[r²SCAN+U] CsScVF₆ (Imma): effective density of states in the valence band at 300 K = 2.7e+20 per cm³, energy separation to the next valence band of the same spin = 0.18 eV
[r2SCAN] MnPd₅Au₆ (Cmmm): Pd–Au nearest-neighbor distance = 2.79 Å, Mn–Au nearest-neighbor distance = 2.82 Å, Mn–Pd nearest-neighbor distance = 2.82 Å
[SCAN0] Ga₅AlN₂P₄ (P3m1) (remark: doubtful: the k-mesh, or the interpolation on it, may be too coarse): calculated minimum direct band gap = 0.691 eV
[r2SCAN] TlBi₂PuO₈ (C2/m): energy above the hull (EAH) = 79 meV/atom, cohesive energy of the solid = 4.26 eV atom⁻¹, theoretical density = 8.64 g/cm³, ΔH_f (incl. SOC) = -1.496 eV atom⁻¹
[r2SCAN] Sr₄Ag₂O (I4/mmm) (remark: metallic, and in good metals electrons carry most of the heat): Pugh's ratio B/G = 2.04, longitudinal elastic wave velocity (v_l) = 3.54 km s⁻¹, v_t = 1.93 km s⁻¹, average sound speed v_avg = 2.15 km s⁻¹, Debye characteristic temperature = 206 K, minimum lattice thermal conductivity κ_min = 0.43 W m⁻¹ K⁻¹
[r2SCAN] zircon-type hafnium(IV) silicate, at 15 gigapascals (remark: without LO-TO splitting): highest optical phonon frequency at Γ = 1110 1/cm [experiment: HfSiO4 (I41/amd) at ambient pressure: highest zone-centre phonon 1022 cm⁻¹ (powder, Raman spectroscopy)]
[r²SCAN with spin–orbit coupling] tristrontium dinitride (Ia-3): spin-orbit-induced spin splitting in the valence band = 0.00 meV, VB spin-splitting coefficient α = 0.00 eV Å, spin-splitting energy ΔE (CB) = 0.00 meV, conduction band spin splitting parameter α_c = 0.00 eV Å
[r²SCAN+U] BaLa₃Ti₄O₁₂ (P1): electric field gradient (EFG) V_zz at barium nuclei = -5.70 ×10²¹ V/m², Ba quadrupolar asymmetry parameter η_Q = 0.15, absolute value of eQV_zz/h at the barium nucleus = 32.5 MHz, position of the highest-frequency peak in the barium NQR spectrum = 16.3 MHz
[r²SCAN+rVV10] Ba₃Pt₂Bi₄ (C2/m): bulk elastic modulus = 46 GPa
[r2SCAN] Ba1.75Sr0.25SiO4 (Pnma), random alloy: heat of mixing = 5.0 meV/atom, regular-solution interaction parameter = 0.159 eV per shared site, theoretical density = 5.33 g/cm³, relative volume deviation from Vegard's law = 0.4 %
[r²SCAN+U] Mn₃Fe₅O₁₂ (P1): m_e*[001] = 7.1 mₑ
[HSE06] GaCrTaO6 (P42nm), (110) surface, ending in 3 O over Ga2Cr2Ta2O6, from the bulk band edges: surface IP = 7.87 eV
[r2SCAN] Cd(SH)Cl (Pmn21): a-axis hole mass m_h,a = 0.36 mₑ, effective hole mass along the crystallographic c axis = 1.9 mₑ, effective mass of holes in the b direction = 5.8 mₑ
[r2SCAN] Pt₆Cu₂B (Fm-3m): Fermi-level density of states = 0.78 per eV per atom
[r2SCAN] KSr(BH4)3 (Pna21): specific heat c_v at 298 K = 1.11 kJ/(kg K)
[r2SCAN] LaY7O12 (C2/c), La 3d core level, reference: fcc lanthanum, in space group 225: initial-state contribution to the core-level shift = -4.38 eV
[r²SCAN+U] AgMgNiF6 (C2/c): volume per atom = 12.3 Å^3/atom
[r2SCAN] CaCeF6 (Fm-3m): energy above the hull (EAH) = 49 meV/atom, cohesive energy of the solid = 5.45 eV atom⁻¹, theoretical density = 2.83 g/cm³ [experiment: CaCeF6 (hexagonal): density 5 g/cm³ (experimental density)]
[r2SCAN] BaSmCuS3 (Cmcm) (remark: 4f levels left out): energy above the hull (EAH) = 0.0 meV/atom, theoretical density = 5.18 g/cm³
[r2SCAN] ZrFe₃ (R-3m): bulk elastic modulus = 152 GPa
[r2SCAN] NiCoSe₆ (P-1): formation energy from the elements = -0.14 eV atom⁻¹
[r2SCAN] Ca₂Rh₂Ge (C2/c): mean atoms-in-molecules (AIM) basin volume for Ca = 14.1 Å3, mean atoms-in-molecules (AIM) basin volume for Rh = 26.3 Å3, mean atoms-in-molecules (AIM) basin volume for Ge = 21.8 Å3
[PBEsol] MgB2Se4 (I4/m): lowest q = 0 optical phonon frequency ν_opt (minus sign if imaginary) = 65.71 1/cm, mean electronic dielectric constant ε_∞ = 6.987, directionally averaged long-wavelength refractive index = 2.643
[HSE06] YCl3 (C2/m): calculated lowest direct bandgap = 6.03 eV, calculated E_gap with SO coupling = 5.90 eV
[r²SCAN+rVV10 shifted to the HSE06 gap] TlPdAuCl₆ (Cm): static refractive index n(0) = 2.22, ε_inf = 4.94, index of refraction at 589 nm = 1.95, birefringence in the long-wavelength limit = 0.523, Δn at 589 nm = 0.693, direct absorption edge (α = 1 μm⁻¹) = 1.37 eV
[r2SCAN] YIr₂GaSi (P4/nmm): unscreened Drude plasma energy = 4.45 eV, minimum Drude plasma frequency over polarization directions = 3.98 eV, lowest plasmon energy ħω_pl = 19.11 eV, solar absorptance of an opaque sample = 45 %, light transmittance τ_v of a 10 nm layer = 27 %, energy width ΔE of the hyperbolic window = 0.00 eV
[PBEsol with spin–orbit coupling] A15 Zr₃Au: bulk resistivity at room temperature = 49.0 μΩ cm
[r²SCAN+rVV10] C₃H₆CdO₆ (C2/c): energy above the hull (EAH) = 75 meV/atom, cohesive energy of the solid = 4.48 eV atom⁻¹, theoretical density = 2.70 g/cm³
[the study of doping limits (r²SCAN, against HSE06's band edges)] Mg₂Ge₃O₈ (C2/m): n-type pinning energy below the CBM = 0.81 eV, lowest Fermi level attainable by p-type doping, referenced to the VBM = 1.71 eV
[r2SCAN] CuPtTeO₆ (C2/c), for T = 600 K: intragrain lattice thermal conductivity along a for a grain size of 100 nm = 4.4 W m⁻¹ K⁻¹, intragrain lattice thermal conductivity along b for a grain size of 100 nm = 4.7 W m⁻¹ K⁻¹, intragrain lattice thermal conductivity along c for a grain size of 100 nm = 2.1 W m⁻¹ K⁻¹
[LDA] In₂GaAs₃ (I-4m2): formation energy from the elements = -0.23 eV atom⁻¹
[r2SCAN] Ta₄CrFe₃ (P4/mmm): magnetic moment on the chromium atom = -0.76 μ_B